We ran r2SCAN+rVV10 with independent particles and HSE06's gap, at long wavelengths on Mg4Te3Se in P-4m2 and found that its long-wave birefringence by independent particles is 0.010 and its long-wave refractive index by independent particles is 2.23.
When full-Heusler Fe2VAl is calculated with r2SCAN, the volume is 11 Å³/atom.
We ran rVV10 on orthorhombic MgCdSeS in Pmm2, No. 25 (-2.25% biaxial strain in the (001) plane) and found that its volume is 21 Å³/atom.
When triclinic Mn2P3O10 in P-1, No. 2 is calculated with r2SCAN+U shifted to the HSE06 gap, the refractive index at 589 nm (at 49° from b) is 1.60, the refractive index at 589 nm (at 6° from c) is 1.63 and the refractive index at 589 nm (at 34° from a) is 1.93.
We ran r2SCAN+rVV10 on tetragonal HgSn2Bi2 in P4/mbm, No. 127 and found that its unscreened plasma energy of free electrons is 5.75 eV, its least unscreened plasma energy over polarisations is 4.85 eV, its lowest plasmon is 12.30 eV, its plasmonic quality −ε1/ε2 at 633 nm is 0.50, its sunlight absorbed by an opaque piece is 26 % and its daylight through a 10 nm film is 12 %.
When an orthorhombic strontium zirconium oxide(001) slab in Cmcm, No. 63 is calculated with r2SCAN, the surface energy is 1.2 J/m2.
When B vacancy in Li3BN2 in P21/c is calculated with r2SCAN with HSE06 band edges (remark: further charges may be stable), the transition level above valence band (0/-1) is 2.92 eV, the transition level below conduction band (0/-1) is 1.79 eV, the transition level above valence band (-1/-3) is 3.25 eV and the transition level below conduction band (-1/-3) is 1.46 eV.
We ran r2SCAN+rVV10 with HSE06 band edges on P-6m2 ZrTe(10-10) on Ibam SiS2(010) (remark: this method failed a lab check: a barrier's change between two metals on one substrate) and found that its electron barrier is 1.41 eV and its hole barrier is 2.46 eV.
When cubic TlCu3S3 in Pm-3n, No. 223 is calculated with r2SCAN, the field gradient's asymmetry (S) is 0.00, the quadrupole coupling size (S) is 15.0 MHz and the highest NQR line (S) is 7.50 MHz.
We ran r2SCAN on monoclinic Rb2TiOs3O12 in C2, No. 5 and found that its energy above hull is 29 meV/atom, its cohesive energy is 5.25 eV/atom, its density is 6.25 g/cm³ and its formation energy with spin-orbit coupling is -1.666 eV/atom.
When rhombohedral Al2O3(01-12) with a CdP2(010) overlayer, coincidence cell 2 is calculated with r2SCAN+rVV10 with HSE06 band edges, the valence offset (film less substrate) is 3.80 eV and the conduction offset (film less substrate) is -2.28 eV.
When tetragonal Hf3Al2 in P42/mnm, No. 136 is calculated with r2SCAN, the highest mode slope is 4.7 cm-1/GPa, the highest mode Gruneisen parameter is 1.42, the least Gruneisen parameter of modes from 50 cm-1 is 0.8 and the bulk modulus is 122 GPa.
When Cs3BiO3 in P213 is calculated with r2SCAN+rVV10, the bulk over shear modulus is 2.62, the longitudinal sound speed is 2.36 km/s, the transverse sound speed is 1.19 km/s, the mean sound speed is 1.33 km/s, the Debye temperature is 132 K and the minimum lattice thermal conductivity is 0.29 W/(m K).
We ran r2SCAN+rVV10 with HSE06 band edges on interstitial Nb in Au3NbTe4 in P-43m and found that its zero phonon line (hole capture at charge 0) is 0.94 eV, its relaxation energy (hole capture at charge 0) is 0.06 eV, its emission peak if radiative (hole capture at charge 0) is 0.87 eV and its emission width at 300 K (hole capture at charge 0) is 0.14 eV.
We ran perturbation theory (r2SCAN) on monoclinic ScSe2 in C2/m, No. 12 and found that its electronic permittivity, as AMSET was given it is 8.9.
We ran r2SCAN, Reuss's bound at 300 K on L12 MnNi3 in Pm-3m, No. 221 and found that its Reuss bulk modulus at 300 K by r2SCAN is 178.8 GPa.
When tetragonal NbNiGe in I4/mmm, No. 139 is calculated with PBEsol, the lowest optical phonon at the zone centre (negative if imaginary) is 120.8 cm⁻¹, the resistivity from phonons at 300 K (in the basal plane) is 47.48 μΩ cm, the resistivity from phonons at 300 K (along c) is 25.14 μΩ cm, the electron-phonon coupling constant λ is 0.251 and the electrons' mean free path at 300 K is 4.586 nm.
We ran GW (G₀W₀@r2SCAN) on CrO3 in Ama2 and found that its calculated band gap is 4.0 eV. Experiment gives it an optical gap of 2.0 eV (crystalline).
We ran r2SCAN on the (10-14) surface of PmAlO3 in R-3c (remark: 4f levels left out) and found that its surface ionization energy is 6.7 eV.
When triclinic ZnVSF5 in P-1, No. 2 is calculated with r2SCAN+U, the field gradient Vzz (Zn) is 4.07 ×10²¹ V/m², the field gradient's asymmetry (Zn) is 0.16, the quadrupole coupling size (Zn) is 12.0 MHz, the highest NQR line (Zn) is 3.58 MHz, the field gradient Vzz (S) is 17.2 ×10²¹ V/m² and the field gradient's asymmetry (S) is 0.80.
When monoclinic Li5V2N5 in C2/m, No. 12 is calculated with r2SCAN, the electron mass (along b) is 0.66 m_e, the electron mass (along c) is 1.6 m_e and the electron mass (normal to the bc plane) is 16 m_e.
We ran r2SCAN on BaPtBi in P213 and found that its net magnetic moment is 0.0 μB/atom.
When delafossite cuprous chromite is calculated with r2SCAN+U, the formation energy is -1.7 eV/atom. As measured, it has a formation enthalpy of -670.8 kJ/mol (delafossite 3R, powder, 298 K, third-law analysis of literature emf data with measured heat capacity).
When rhombohedral Ca4HfAs4 in R3, No. 146 is calculated with r2SCAN, the net magnetic moment is 0.0 μB/atom.
We ran r2SCAN on cubic Li2NiPdH6 in Fm-3m, No. 225 and found that its nearest neighbours (Ni–H) is 1.59 Å, its nearest neighbours (Pd–H) is 1.76 Å and its nearest neighbours (Li–H) is 2.37 Å.
We ran r2SCAN on tetragonal Y2Ni4CuGe3 in P-4m2, No. 115 and found that its unscreened plasma energy of free electrons is 4.19 eV, its least unscreened plasma energy over polarisations is 3.61 eV, its lowest plasmon is 16.01 eV, its plasmonic quality −ε1/ε2 at 633 nm is 0.27, its sunlight absorbed by an opaque piece is 41 % and its daylight through a 10 nm film is 33 %.
We ran HSE06 on Be on Ga's site next to a vacancy of Ga in CuAu-I ordered InGaAs2 in P-4m2 (an ordered alloy) (remark: Be_Ga–v_Ga can rearrange into a lower defect; shallow levels aren't counted) and found that its lowest stable charge is -3 e.
We ran r2SCAN on tetragonal GdYV2O8 in I-4m2, No. 119 and found that its other spins edge below the valence band top is 0.01 eV and its other spins edge above the conduction band bottom is 0.06 eV.
When rhombohedral HfTa2N4H2 in R-3m, No. 166 is calculated with PBEsol, the calculated least direct gap is 0.57 eV.
When LaAu4Sb in F-43m is calculated with r2SCAN, the field gradient Vzz (La) is 0.00 ×10²¹ V/m² and the field gradient Vzz (Sb) is 0.00 ×10²¹ V/m².
When orthorhombic Fe3Ni3Ga2 in Pmmm, No. 47 is calculated with r2SCAN, the volume is 12 Å³/atom.
We ran r2SCAN+rVV10 on C2/c Bi2Ti4O11(20-1) on Fdd2 Sr3P4(010) and found that its work of separation is 0.91 J/m², its shortest distance across is 2.31 Å and its interface dipole is 0.53 eV.